First-principles data

When Co$_4$IrNb (No. 216) is calculated with DFT (r2SCAN), the mean atomic volume is 12.4 Å^3/atom. When 1T-Li$_2$NiO$_2$ is calculated with hybrid DFT (HSE06), the B (HSE06) is 129 GPa, the shear modulus (HSE06) is 83 GPa and the E (HSE06) is 205 GPa. When ZnAl$_2$Se$_4$(001) on a Cu$_2$CdGeSe$_4$(001) substrate is calculated with r2SCAN+rVV10 with HSE06 band edges, the VBM of ZnAl$_2$Se$_4$ relative to Cu$_2$CdGeSe$_4$ is -0.776 eV and the CBM of ZnAl$_2$Se$_4$ relative to Cu$_2$CdGeSe$_4$ is 1.63 eV. When hexagonal CdTe (+3% biaxial strain in the (11-20) plane, other dimensions held) is calculated with r2SCANh+SOC, the calculated minimum direct band gap is 1.198 eV, the strain energy is 17.23 meV/atom and the mean in-plane stress σ$_∥$ (positive = tensile) is 2.463 GPa. Experiment gives CdTe (P63mc) a band gap of 1.47 eV (film, UV-Vis absorption). We ran DFT (r2SCAN) on Fe$_2$InO$_4$(001) (No. 13) (top layer a half layer of In, then O) and found that its Δz of surface In (positive away from the slab center) is 0.22 Å. When NaTi5Se8 (C2/m) is calculated with DFT (r2SCAN), the magnetization is 0.15 T and the spin polarization P at the Fermi energy is 36 %. When orthorhombic Rb2CePd3S6 (Fmmm) is calculated with r2SCAN+rVV10 shifted to the HSE06 gap, the calculated absorption onset energy minus bandgap is 0.08 eV, the photon energy hν at the 10 per micron onset of direct absorption is 2.03 eV, the absorption coefficient at 589 nm from direct transitions is 15 per μm and the ideal PCE at 0.5 μm absorber thickness (direct transitions only) is 24.9 %. When rock-salt SrO (Fm-3m) (-2.4% biaxial strain in the (110) plane) is calculated with DFT (PBEsol), the minimum optical phonon frequency ω$_{min}$ at the Γ point (imaginary modes negative) is 202.4 cm^-1, the ε$_∞$ (isotropic average) is 3.908 and the static refractive index n(0) averaged over directions is 1.977. When unstrained SrO (rock-salt, Fm-3m) is measured, the electronic permittivity is 3.2 and the refractive index is 1.856 (at 656 nm). We ran DFT (r2SCAN) on Ag$_4$SeTe (No. 38) and found that its CIELAB lightness is 63, its redness (a*) is 2, its b* (CIELAB color) is -2 and its chroma (C*$_{ab}$) is 3. We ran DFT (r2SCAN) on K2PdH4 (I4/mmm) and found that its G is 8.4 GPa, its elastic modulus (E) is 21.5 GPa, its Poisson ratio is 0.28, its theoretical density is 2.42 g/cm³, its bulk modulus (K) is 16.3 GPa and its Ranganathan–Ostoja-Starzewski anisotropy index is 0.10. We ran DFT (r2SCAN) on CuGaO$_4$Pt (No. 74) (at 300 K) and found that its median mean free path of heat carriers is 55 nm, its median heat-carrier speed is 2.6 km s⁻¹ and its median lifetime of heat-carrying phonons is 17 ps. When Co$_8$NbTaW$_2$ (No. 156) is calculated with PBEsol+DMFT, the largest paramagnetic-state d-shell local moment at long times is 0.288 Bohr magnetons, the maximum instantaneous local moment of a d shell is 1.737 Bohr magnetons and the mass enhancement m*/m is 1.364. We ran DFT (r2SCAN) on Ba$_2$BiCmO$_6$ (No. 14) and found that its formation energy from the elements is -2.57 eV/atom. When amorphous Ge$_5$Se$_{95}$ is calculated with r2SCAN+rVV10 (remark: a learned potential made the glass; this method failed its lab check; its conductivities tend to be low), the thermal conductivity (Allen-Feldman, 100 K) is 0.122 W/m-K, the thermal conductivity (Allen-Feldman, 150 K) is 0.128 W/m-K, the thermal conductivity (Allen-Feldman, 200 K) is 0.130 W/m-K, the thermal conductivity (Allen-Feldman, 250 K) is 0.131 W/m-K, the thermal conductivity (Allen-Feldman, 400 K) is 0.132 W/m-K and the thermal conductivity (Allen-Feldman, 500 K) is 0.133 W/m-K. When C$_2$HfN$_2$Nb$_3$ (No. 47) is calculated with PET-MAD-S 1.6 (machine-learned potential), the minimum optical phonon frequency ω$_{min}$ at the Γ point (imaginary modes negative) is -66.51 cm^-1. We ran DFT (r2SCAN) on Mg2NiRhSb2 (Ibam) and found that its mean Mg Bader volume is 6.3 Å^3, its mean Ni Bader volume is 15.4 Å^3, its mean Rh Bader volume is 21.3 Å^3 and its mean Sb Bader volume is 32.0 Å^3. We ran r2SCAN shifted to the HSE06 gap on GdNaO$_8$Se$_2$ (No. 2) and found that its static refractive index n(0) is 1.75, its high-frequency dielectric constant is 3.07, its optical constant n at 589 nm is 1.77, its Δn (long-wavelength limit) is 0.056, its birefringence at a wavelength of 589 nm is 0.059 and its ν$_d$ is 52. When amorphous (ZrO$_2$)$_{0.405}$(Al$_2$O$_3$)$_{0.156}$(TiO$_2$)$_{0.243}$(SiO$_2$)$_{0.197}$ is calculated with r2SCAN+rVV10 (remark: a learned potential made the glass; this method failed its lab check; its conductivities tend to be low), the thermal conductivity (Allen-Feldman, 100 K) is 0.459 W/m-K, the thermal conductivity (Allen-Feldman, 150 K) is 0.668 W/m-K, the thermal conductivity (Allen-Feldman, 200 K) is 0.820 W/m-K, the thermal conductivity (Allen-Feldman, 250 K) is 0.930 W/m-K, the thermal conductivity (Allen-Feldman, 400 K) is 1.12 W/m-K and the thermal conductivity (Allen-Feldman, 500 K) is 1.18 W/m-K. When BaCoCm$_2$O$_5$ (No. 71) is calculated with r2SCAN+U, the abs(m$_{spin}$) on Co (SOC) is 2.47 Bohr magnetons and the absolute local spin moment on curium including SOC is 6.17 Bohr magnetons. We ran DFT (r2SCAN) on CsF$_6$RbRh (No. 156) and found that its total magnetic moment per atom is 0.00 μB/atom. We ran DFT (r2SCAN) on moissanite-6H (CSi) and found that its largest component of the Pockels tensor is 0.28 pm/V, its max. electro-optic FOM (n³r) is 4.75 pm/V and its max. EO figure of merit n³r/ε$_r$ (ε$_r$ parallel to the field) is 0.48 pm/V. When AuK$_5$P$_2$ (No. 166) is calculated with DFT (r2SCAN) (remark: doubtful), the CBM effective mass is 0.30 m_0. When Cu$_4$MnZn$_3$ (No. 166) is calculated with DFT (r2SCAN), the bare plasma frequency ω$_{pl}$ is 6.51 eV, the root-mean-square Fermi velocity is 7.84 ×10⁵ m/s, the ρ·λ is 9.73 ×10⁻¹⁶ Ω m², the ω$_p$,min is 5.66 eV, the plasma frequency along the direction where it is highest is 6.89 eV and the ρλ product along the best axis is 8.85 ×10⁻¹⁶ Ω m². When Fe at a substitutional site in Ge is calculated with r2SCAN with HSE06 band edges (remark: further charges may be stable), the trap level E$_t$ − E$_v$ (0/−) is 0.23 eV, the trap depth E$_c$ − E$_t$ (0/−) is 0.53 eV, the trap level E$_t$ − E$_v$ (−/2−) is 0.67 eV and the trap depth E$_c$ − E$_t$ (−/2−) is 0.10 eV. In experiments on Ge (Fd-3m), the defect level above the valence band is 0.34 eV (for Fe, 300 K, acceptor), the defect level below the conduction band is 0.3 eV (for Fe, acceptor), the defect level above the valence band is 0.47 eV (for Fe, double acceptor, second ionization level) and the defect level below the conduction band is 0.27 eV (for Fe, second level of double acceptor).